[r2SCAN+rVV10] orthorhombic sodium plumbite (#60), (100) slab: specific surface energy = 0.2 J/m2
[GW (G0W0@r2SCAN)] high-temperature monoclinic bismuth(III) phosphate: theoretical lowest direct bandgap = 6.48 eV, Z(VBM) = 0.80, quasiparticle weight at the conduction band minimum = 0.84, theoretical energy gap including spin-orbit interaction = 5.59 eV, theoretical direct band gap with SOC = 5.71 eV [measured: optical gap 4.2 eV (from a Tauc plot for an indirect gap, at an unstated temperature, by diffuse reflectance, on a powder)]
[r2SCAN] Mg2SiO4 (P-3m1): mean Mg on-site force constant = 177 N/m, mean Si on-site force constant = 736 N/m, mean O on-site force constant = 294 N/m
[HSE06 + spin-orbit coupling] orthorhombic Ti3Sn7O20 (#65), hole-type charge carriers: (PF/τ)_max (300 K) = 3.7 ×10¹⁰ W/(m K² s), (PF/τ)_max (600 K) = 11 ×10¹⁰ W/(m K² s), (PF/τ)_max (900 K) = 17 ×10¹⁰ W/(m K² s)
[HISS+SOC] Tl4ZrTe4 (C2/m): theoretical E_g^dir = 0.946 eV
[DD-r2SCANH with spin-orbit coupling] triclinic Ca2La2MgTi3O12 (#1): difference between the lowest direct and fundamental band gaps (E_dir − E_g) in DD-r2SCANH = 0.00 eV
[r2SCAN] rhombohedral CoPt2Cu (#166), (11-20) slab, 13.4 Å thick: magnetic moment per atom = 0.6 μB per atom
[EAM (force field)] orthorhombic CoPdNi3 (#44): lowest optical phonon frequency at Γ (imaginary shown as negative) = 93.89 cm^-1
[r2SCAN+rVV10] stannite CuMn2InSe4 (remark: doubtful: it includes the strain energy of another functional's geometry): E_f = -0.7 eV/atom
[WC] L12 ScRh3: theoretical electronic band gap = 0.0 eV
[r2SCAN] triclinic Ni8RuPt2 (#2): worst-axis resistivity scaling figure of merit ρ_0 × λ = 11.6 ×10⁻¹⁶ Ω m², current spin polarization = 47 %
[r2SCAN] Cu2ZnSi (R3m): unscreened Drude plasma energy = 6.77 eV, lowest principal unscreened plasma frequency = 5.98 eV, lowest bulk plasmon energy = 15.81 eV, −ε′/ε″ (633 nm) = 1.0, solar absorptance α_s (opaque) = 26 %, visible light transmittance of a 10 nm film = 20 %
[r2SCAN+rVV10 with HSE06 band edges] BaMoO4(001) grown on MnSe(100): ΔE_v (BaMoO4 relative to MnSe) = -4.14 eV, ΔE_c (BaMoO4 relative to MnSe) = -0.810 eV
[r2SCAN] MgCd2O3 (Cc): ⟨V_Bader⟩(Mg) = 5.2 Å3, ⟨V_Bader⟩(Cd) = 17.2 Å3, ⟨V_Bader⟩(O) = 16.0 Å3
[PBEsol] trigonal Pb5MgSe3Te3 (#156) (remark: doubtful: the gap is so narrow that the bands may be inverted): orientationally averaged effective hole mass (harmonic average) = 0.131 mₑ
[r2SCAN] RbLiGd2S4 (Cmcm): average gadolinium spin moment with its induced spin polarisation included = 7 μ_B
[r2SCAN+rVV10] orthorhombic Ba2HgS3 (#62) (remark: without LO-TO splitting): maximum zone-center phonon frequency (no LO-TO splitting) = 290 cm^-1
[r2SCAN] V3Ru4Ga (Pmmm): Curie transition temperature = 161 K, MFA critical temperature T_c = 200 K, Curie–Weiss temperature = 186 K, magnon bandwidth = 415 meV
[HSE06] Sc2Ir3Zn (P-3m1), (11-20) surface, 13.3 Å film: DOS within ~0.2 eV of E_F = 0.404 states/eV per atom
[r2SCAN] monoclinic Ba8In2Si (#12): stiffness coefficient c11 = 25.4 GPa, stiffness coefficient c12 = 10.9 GPa, stiffness coefficient c13 = 8.9 GPa, stiffness coefficient c22 = 33.4 GPa, stiffness coefficient c23 = 9.8 GPa, stiffness coefficient c33 = 26.6 GPa
[r2SCAN] tetragonal Ga2ZrO5 (#123): mass density = 5.15 g/cm^3, energy above the convex hull of competing phases = 176 meV/atom, cohesive energy = 5.73 eV/atom
[r2SCAN] monoclinic Sr4RhPd (#15): electric field gradient V_zz at Rh = -6.61 ×10²¹ V/m², electric field gradient asymmetry η at the rhodium nucleus = 0.62, electric field gradient V_zz at Pd = -3.31 ×10²¹ V/m², electric field gradient asymmetry η at the palladium nucleus = 0.99, absolute value of eQV_zz/h at the palladium nucleus = 52.9 MHz, highest nuclear quadrupole resonance frequency of palladium = 14.0 MHz
[r2SCAN with HSE06's shift] non-crystalline Si20Sb50Te30 (remark: a learned potential made the glass): refractive index (1550 nm) = 5.245
[r2SCAN] RhPt3B2 (C2/m): minimum Rh–B interatomic distance = 2.06 Å, minimum Pt–B interatomic distance = 2.14 Å